According to r2SCAN, cubic Rh (Fm-3m) has a plasma frequency of 10.32 eV, a rms Fermi velocity of 6.75 ×10⁵ m/s and a resistivity times mean free path of 3.21 ×10⁻¹⁶ Ω m². Experiment gives it a plasma energy of 4.16 eV (from infrared Drude fit, optical). Experiment gives Rh (Fm-3m) a product of resistivity and mean free path of 4.5 10⁻¹⁶ Ω m² (film, by Fuchs' model, Fuchs-Sondheimer fit of resistivity against thickness).
At the r2SCAN with HSE06 band edges level, a vanadium substitutional on Mg in orthorhombic Mg3S2Se (Immm) (4i site at (0, 0, 0.33)) shows an emission width at 300 K (electron capture at charge +1) of 0.40 eV.
According to r2SCAN, triclinic Au3Cu3InPd3Sn2 (P-1) has a formation energy of -0.21 eV/atom.
At the GFN1-xTB (tight binding) level, orthorhombic GeSn (Pmma) (at 4 GPa) shows a volume of 26.8 Å³/atom.
According to r2SCAN, trigonal Fe8HfNb3 (P3m1) has a sizes of spin moments (with spin-orbit coupling, Hf) of 0.44 μB and a net spin moment (with spin-orbit coupling) of 16.77 μB per formula unit.
At the r2SCAN+rVV10 level, tetragonal InRbTe2 (I4/mcm) (at 300 kelvin) shows a lattice thermal conductivity of 1.5 W/(m K), an isotopically pure lattice thermal conductivity of 1.5 W/(m K), a lattice thermal conductivity in 100 nm grains of 1.1 W/(m K), a lattice thermal diffusivity of 1.3 mm²/s, an isochoric heat capacity of 1.13 MJ/(m³ K) and a heat capacity weighted anharmonic linewidth percent of frequency of 2.1.
According to r2SCAN, Bi12SiO20 (I23) has a static dielectric constant of 41.7. Experimentally, it has a static permittivity of 55.
According to r2SCAN, V4NiRh4 (I4/mmm) (remark: metallic, and in good metals electrons carry most of the heat) has a bulk over shear modulus of 2.90, a longitudinal sound speed of 5.80 km/s, a transverse sound speed of 2.82 km/s, a mean sound speed of 3.17 km/s, a Debye temperature of 399 K and a minimum lattice thermal conductivity of 1.1 W/(m K).